First-principles data

compound & space group & case & observed & theory & calculated smallest direct gap [eV] \\
\hline
Sr2NCl & R-3m & - & - & HSE06@PBE & 3.015 \\
cubic lithium iodide & - & (001) biaxial strain, ε = +0.75% & unstrained LiI (rock salt, Fm-3m): band gap 6.1 eV (mostly low-temperature values) & HSE06@PBE & 5.394 \\
ordered Ge$_{0.125}$Si$_{0.875}$ & R3m & - & - & GFN1-xTB (tight binding) & 1.105 \\
As1 B2 Sb1 & P$\bar{4}$m2 & - & - & HSE03 & 1.319 \\
zinc blende aluminum arsenide & - & +1.6% uniaxial strain parallel to [001] & unstrained AlAs (zincblende, F-43m): smallest direct gap 3.1 eV (low temperature) & r²SCAN+D3(BJ) & 2.642 \\
antifluorite sodium selenide & - & +3% uniaxial strain parallel to [001] & - & rSCAN & 2.531 \\
As1 Ca1 Cd1 Cl1 & P$\bar{6}$m2 & - & - & HSEsol & 0.699 \\
wurtzite zinc telluride & - & (0001) biaxial strain, ε = -3.6% & ZnTe (P63mc): band gap 2.3 eV (nanostructure, micro-photoluminescence of single nanowires at room temperature) & AM05 & 1.251 \\
O6 Pb1 Sr1 Ti2 & P4/mmm & at 20 gigapascals & - & DFT-HSE06 & 2.626 \\
ordered Sc$_{0.5}$Al$_{0.5}$N & P$\bar{4}$m2 & in the GaAlN$_{2}$ lattice & - & GW (G₀W₀@PBE) & 4.270 \\
LiF & Fm-3m & +2% biaxial strain in the (111) plane, other dimensions held & unstrained LiF (Fm-3m): band gap 13.7 eV (single crystal, optical absorption) & WC & 8.383 \\
BiSbSeTe2 & R3m & sheet, 1 layer & - & LDA (VWN) & 0.947 \\
calcium acetylide-II & C2/c & - & - & PBE0@PBE & 4.805 \\
Ga1 N2 Y1 & P3m1 & - & - & DFT-PBEsol & 1.127 \\
hexagonal Na3P & P63/mmc & -2% biaxial strain in the (0001) plane & - & HSE06@PBE & 1.222 \\
Hf1 Pt3 Se4 Te4 & P3m1 & - & - & DFT-HSE06 & 0.671 \\
rutile SnO2 & P42/mnm & -0.8% biaxial strain in the (001) plane & unstrained SnO2 (rutile, P42/mnm): band gap 3.8 eV (powder, UV-vis-NIR diffuse reflectance) & DFT-r2SCAN & 1.800 \\
barium monoxide & P4/nmm & - & BaO (NaCl type, Fm-3m): smallest direct gap 3.98 eV (single crystal, 2 K, direct gap at X point) & LDA (VWN) & 3.357 \\
Sb2 Se1 Te2 & - & free-standing 2D crystal, double layer, interlayer rotation 180°, Se at the Te top site & - & HSE06@PBE & 0.738 \\
AsI3 & R-3 & +2% uniaxial strain along [1-100] & - & PBEsol+D3(BJ) & 2.109 \\
InAlN2 & R3m & -0.8% biaxial strain in the (0001) plane & Al0.5In0.5N (alloy, wurtzite, P63mc): optical gap 2.56 eV (film, sputtered on sapphire, degenerate n-type 10^20-10^21 cm-3, Burstein-Moss shifted) & DFT-PBE & 0.844 \\
layered lithium niobite & - & - & - & GW (G₀W₀@PBEsol) & 2.466 \\
Bi2 Mg2 Sr1 & P$\bar{3}$m1 & - & - & r²SCAN0 & 2.157 \\
Bi2 Pb1 Te4 & - & free-standing 2D crystal, untwisted bilayer, Te over a subsurface Te site of the other layer & - & DFT-HSE06 & 0.956 \\